tetragonal Fe3Co2Cu7 in P-4m2, pressurized to 8 GPa by DFT (PBEsol) -> unit-cell parameter a 3.545 angstrom, unit-cell parameter c 10.38 angstrom, ρ_calc 9.293 g cm⁻³, mean nearest-neighbour (NN) spacing 2.450 angstrom, distance from cobalt to the closest atom in its first coordination shell 2.424 angstrom, first-shell Co bond distance (max.) 2.507 angstrom
rhombohedral LiAg in R-3m by DFT (PBEsol) -> unit-cell parameter a 4.389 angstrom, unit-cell parameter c 5.390 angstrom, mean nearest-neighbour (NN) spacing 2.689 angstrom, average distance from Li to its 8 nearest neighbors 2.690 angstrom
orthorhombic Ga3Al3NAs5 in Pmm2, under biaxial strain of +1.6% in the (001) plane by DFT (PBE) -> unit-cell parameter a 3.996 angstrom, b 3.996 angstrom, unit-cell parameter c 16.27 angstrom, ρ_calc 4.338 g cm⁻³, mean nearest-neighbour (NN) spacing 2.396 angstrom, distance from gallium to the closest atom in its first coordination shell 2.192 angstrom
trigonal HfTa2C3 in P-3m1 by DFT (PBEsol) -> unit-cell parameter a 3.175 angstrom, unit-cell parameter c 7.779 angstrom, ρ_calc 14.09 g cm⁻³, mean nearest-neighbour (NN) spacing 2.237 angstrom
alpha-Si3N4, -3% uniaxial strain parallel to [1-100] by DFT (PBEsol) -> unit-cell parameter a 7.616 angstrom, unit-cell parameter c 5.669 angstrom, ρ_calc 3.210 g cm⁻³, mean nearest-neighbour (NN) spacing 1.723 angstrom, distance from silicon to the closest atom in its first coordination shell 1.715 angstrom, first-shell Si bond distance (max.) 1.751 angstrom [experimental value: unstrained Si3N4 (P31c): a = 7.765, c = 5.628 Å (diffraction); unstrained Si3N4 (α, P31c): density = 3.18 g/cm³ (x-ray diffraction)]
soda niter (NaNO3), pressurized to 2.5 GPa by r2SCAN meta-GGA -> unit-cell parameter a 5.007 angstrom, unit-cell parameter c 15.60 angstrom, ρ_calc 2.499 g cm⁻³, mean nearest-neighbour (NN) spacing 1.467 angstrom, distance from sodium to the closest atom in its first coordination shell 2.310 angstrom, first-shell Na bond distance (max.) 2.310 angstrom [experimental value: NaNO3 (R-3c) at ambient pressure: a = 5.075, c = 17.07 Å (diffraction); NaNO3 (nitratite, R-3c) at ambient pressure: density = 2.266 g/cm³]
ZrTi2N3 in P-3m1 by DFT (PBEsol) -> unit-cell parameter a 3.060 angstrom, unit-cell parameter c 7.492 angstrom, ρ_calc 6.259 g cm⁻³, mean nearest-neighbour (NN) spacing 2.145 angstrom
rhombohedral BiSbSeTe2 in R3m, +1.2% uniaxial strain parallel to [0001] by PBE+D3(BJ) -> unit-cell parameter a 4.230 angstrom, unit-cell parameter c 29.74 angstrom, ρ_calc 7.187 g cm⁻³, mean nearest-neighbour (NN) spacing 3.017 angstrom, distance from bismuth to the closest atom in its first coordination shell 3.043 angstrom, first-shell Bi bond distance (max.) 3.070 angstrom